Calculated properties

PBE gives tetragonal Cu2BaS2 (space group I4/mmm, No. 139) (-3% (001) biaxial strain) a calculated Eg (direct) of 0.486 eV. Experiment gives unstrained Cu2BaS2 (α, Pnma) a band gap of 2.3 eV.
MACE-MPA-0+D3(BJ) (machine-learned potential) gives a nanosheet of monoclinic SnZrS4 (space group P2/m, No. 10) (3L) an energy of cleavage of 0.45 J m⁻².
r²SCAN predicts that monoclinic TiHfThO6 (space group Cm, No. 8) has a ρ of 7.45 g cm⁻³ and a cohesive energy (E_coh) of 7.51 eV/atom.
r2SCAN+rVV10 predicts that orthorhombic RuPo2 (space group Pbcn, No. 60) has a V/N of 25.7 Å^3/atom.
PBEsol predicts that alpha-quartz SiO2 (space group P3121) (+2% biaxial strain in the (0001) plane) (remark: without LO-TO splitting) has a highest optical phonon frequency at Γ of 1147 cm^-1. As measured, unstrained SiO2 (P3221) has a highest zone-centre phonon of 1157 cm⁻¹ (1.5 K, infrared reflectivity fit).
PBE predicts that stannite SnMnCu2Se4 (space group I-42m, No. 121) has a ρ of 5.29 g cm⁻³, an energy above the lowest-energy combination of other phases of 28 meV per atom, a cohesive energy (E_coh) of 3.39 eV/atom and a DOS at the Fermi level of 0.03 per eV per atom. Measurements on it find a density of 5.43 g/cm³ (tetragonal, X-ray density).
PBEsol gives tetragonal W3Nb (space group P4/mmm, No. 123) a V/N of 16.1 Å^3/atom.
r²SCAN predicts that zinc-blende SiC (-2.4% [110] uniaxial strain, lateral dimensions fixed) has a conduction-band effective mass of 0.29 m₀. In the lab, unstrained SiC (zincblende, F-43m) shows an electron mass of 0.31 m_e.
LDA predicts that a Zn(Fe) center in monoclinic NiPtCoFe (space group P2/m, No. 10) (with 25% zinc) has an electronic density of states near the Fermi level (within about 0.4 eV) of 1.039 states/eV per atom, a spin polarisation near the Fermi level of -41.58 %, a M_tot per cell of 17.54 Bohr magnetons and a max. atomic spin moment ms of 2.767 Bohr magnetons.
BSE on r2SCAN predicts that (BF3)2(PF3) (space group P3m1) has a P K-edge linear dichroism of 1.862 Mb and a redshift of the first phosphorus K-edge peak from the conduction band onset by the Bethe-Salpeter equation of 7.0 eV.
HSE06 predicts that Ra2AcBiO6 (space group I4/m) has a calculated minimum direct band gap of 3.83 eV.
r²SCAN gives rhombohedral HfAlZnN3 (space group R3m, No. 160) a ρ of 7.52 g cm⁻³, an energy above the lowest-energy combination of other phases of 13 meV per atom and a cohesive energy (E_coh) of 5.61 eV/atom.